{"formula": "β-cristobalite silicon dioxide", "sg": "I-42d, No. 122", "xc": "PBEsol", "cell volume per atom [A^3/atom]": 15, "experiment": "SiO2 (P3221): volume 12.58 Å³/atom (298 K, diffraction)"}
{"formula": "NaCl-type strontia", "xc": "r2SCAN", "theoretical density [g cm⁻³]": 5.01, "atomization energy per atom [eV atom⁻¹]": 5.29, "experiment": "density 4.9 g/cm³, cohesive energy 240 kcal/mol"}
{"formula": "RbTh2Se6", "sg": "Immm", "xc": "r²SCAN+rVV10", "band center ε_4p − EF of occupied Se states [eV]": -2.77}
{"formula": "loellingite iron diarsenide", "xc": "phonons at Γ and the response to a field (r²SCAN)", "static dielectric constant εs (AMSET input)": 35.2, "effective polar optical phonon energy [meV]": 42}
{"formula": "PdGeF6", "sg": "R-3, No. 148", "xc": "r2SCAN", "TN [K]": 8.2, "mean-field estimate of the ordering temperature [K]": 11, "Weiss temperature θW [K]": -9.2, "bandwidth of spin-wave excitations [meV]": 3.1, "maximum spin wave speed c_max [km/s]": 1.8, "velocity of the slowest spin waves [km/s]": 0.88}
{"formula": "SrCaZnIn", "sg": "F-43m", "case": "(110) surface, ending in SrCaZnIn over SrCaZnIn", "xc": "r2SCAN", "tensile surface stress τ averaged over in-plane directions [N/m]": 0.9}
{"formula": "Mg12Be12Al3Si22P47", "sg": "P1, No. 1", "xc": "LAK", "formation energy per atom [eV atom⁻¹]": -0.4}
{"formula": "ordered In0.75Al0.25Sb", "sg": "I-42m, No. 121", "xc": "PBEsol", "G_Hill [GPa]": 22.40, "Young's modulus (Voigt–Reuss–Hill average) [GPa]": 57.63, "elastic tensor component C11 [GPa]": 65.16, "elastic tensor component C12 [GPa]": 34.86, "elastic tensor component C13 [GPa]": 34.90, "elastic tensor component C33 [GPa]": 65.09}
{"formula": "BaHfBi2", "sg": "R-3m, No. 166", "xc": "rev-vdW-DF2", "elastic tensor component C13 [GPa]": 35.71, "elastic tensor component C33 [GPa]": 73.36, "elastic tensor component C44 [GPa]": 37.78, "isotropic Poisson ratio (VRH)": 0.273, "isotropic aggregate VP [km/s]": 2.987, "polycrystalline shear wave velocity [km/s]": 1.668}
{"formula": "Cs2Ni2RhSe4", "sg": "C2/m, No. 12", "xc": "HSE06", "cell volume per atom [A^3/atom]": 29}
{"formula": "RhSe", "sg": "Cmcm, No. 63", "xc": "r²SCAN+rVV10", "average Bader volume per Rh atom [Å3]": 17.4, "average Bader volume per Se atom [Å3]": 25.0}
{"formula": "TiNiSi2", "sg": "Pmn2_1, No. 31", "xc": "r2SCAN", "mean density of states in a window of roughly ±0.2 eV centred on EF [states/eV per atom]": 0.338}
{"formula": "W5TaAl2", "sg": "P-4m2, No. 115", "xc": "PBEsol", "remark": "without LO-TO splitting", "ω_max(Γ) [1/cm]": 346}
{"formula": "Mg3HfNi8", "sg": "R3m, No. 160", "xc": "r2SCAN", "spectral extent of optical hyperbolicity [eV]": 0.00, "interband ε2 averaged over 800–2500 nm": 48}
{"formula": "B2 thallium chloride (110)/cubic silicon (110), fit 2", "xc": "r²SCAN+rVV10", "work of interfacial separation [J/m^2]": 0.869, "d_min (film–substrate) [Å]": 2.16, "interface dipole [eV]": -0.853}
{"formula": "Ca2LaVN4", "sg": "Pmn2_1, No. 31", "xc": "r2SCAN", "a-axis hole effective mass [m₀]": 0.96, "effective hole mass along the crystallographic c axis [m₀]": 2.2, "effective hole mass parallel to b [m₀]": 8.3}